Formula; Symmetry; Theory; Remark; Result; lab value
Cl₇Tl₄V; C2/m; hybrid DFT (HSE06); -; "calculated smallest direct gap 2.07 eV; calculated Eg^SOC 2.07 eV"; -
AgNa₃O₂; Ibam; hybrid DFT (HSE06); -; "calculated smallest direct gap 2.48 eV; crystallographic density Dx 3.95 g/cm3; decomposition energy ΔEd (compound minus competing phases) -19 meV atom⁻¹"; -
LiBiF4; I41/a; GW (G0W0@r²SCAN); -; "calculated smallest direct gap 8.17 eV; Z(VBM) 0.81; renormalisation factor Z at the conduction-band minimum 0.85; calculated Eg^SOC 7.07 eV; calculated direct band gap with SOC 7.29 eV"; -
GeNa₂Te₄U; P2/m; hybrid DFT (HSE06); -; calculated smallest direct gap 1.18 eV; -
AsF₆Rb₂Tl; R3; hybrid DFT (HSE06); -; "calculated smallest direct gap 5.60 eV; calculated Eg^SOC 5.08 eV; calculated direct band gap with SOC 5.16 eV"; -
CaNa₅P₄Ta; Cc; hybrid DFT (HSE06); -; "calculated smallest direct gap 2.30 eV; calculated Eg^SOC 2.08 eV; calculated direct band gap with SOC 2.30 eV"; -
DyO₈RbW₂; P-3m1; hybrid DFT (HSE06); 4f levels left out; "calculated smallest direct gap 6.28 eV; calculated Eg^SOC 6.05 eV; calculated direct band gap with SOC 6.13 eV"; -
NiO₆Sr₂Te; Fm-3m; r²SCAN+U; -; "calculated smallest direct gap 2.75 eV; calculated Eg^SOC 2.76 eV"; NiO6Sr2Te (C2/m): band gap 3.71 eV (powder, 298 K, diffuse reflectance), optical gap 3.97 eV (at room temperature, by diffuse reflectance, on a powder)